Computed values

We ran r2SCAN on Ga4Co2Fe (R-3m) and found that its volume is 13.1 Å³ per atom.

We ran PET-MAD-S 1.6 (machine-learned potential) on Mo3W4 (R-3m) (-2.4% (0001) biaxial strain) and found that its volume is 15.4 Å³ per atom.

We ran PET-OMAD-S+D3(BJ) (machine-learned potential) on Al2InB2As5 (R3m) and found that its volume is 19.5 Å³ per atom.

When TcZn2CaN4 (Pmn2_1) is calculated with r2SCAN, the volume is 13.3 Å³ per atom.

We ran r2SCAN on orthorhombic copper(II) niobate and found that its volume is 11.3 Å³ per atom. When CuNb2O6 (Pbcn) is measured, the volume is 11.26 Å³/atom (diffraction).

We ran HSE06+D3 on InSb3S2Te4 (Pm) (+1% (001) biaxial strain) and found that its volume is 30.5 Å³ per atom.

When MoV2Te6 (C2/m) is calculated with r²SCAN+rVV10, the volume is 25.7 Å³ per atom.

We ran r2SCAN on Ga6Pd5Ca3 (Pmmn) and found that its volume is 18.2 Å³ per atom.

When SnInAgSe4 (I-4) is calculated with HSE06+D3, the volume is 26.7 Å³ per atom.

We ran HSEsol on AlSrBO4 (I-4) and found that its volume is 12.3 Å³ per atom.

We ran PBEsol on Bi2PrZn3 (P-3m1) and found that its volume is 22.4 Å³ per atom.

When Fe2ThGeC (Cmcm) is calculated with PBEsol, the volume is 14.2 Å³ per atom.

When Cu8SnGe (P422) (+1% uniaxial strain along [110]) is calculated with PBEsol+SOC, the volume is 13.9 Å³ per atom.

When Sr5Nb4O15 (P-3m1) is calculated with r2SCAN, the volume is 13.3 Å³ per atom. As measured, Sr5Nb4O15 (P-3c1) has a volume of 13.30 Å³/atom (293 K, diffraction).

When Ge4Se3S (Pmn2_1) is calculated with HSE06, the volume is 22.8 Å³ per atom.

We ran PBEsol on Fr2Cu2TiTe4 (C222) and found that its volume is 31.9 Å³ per atom.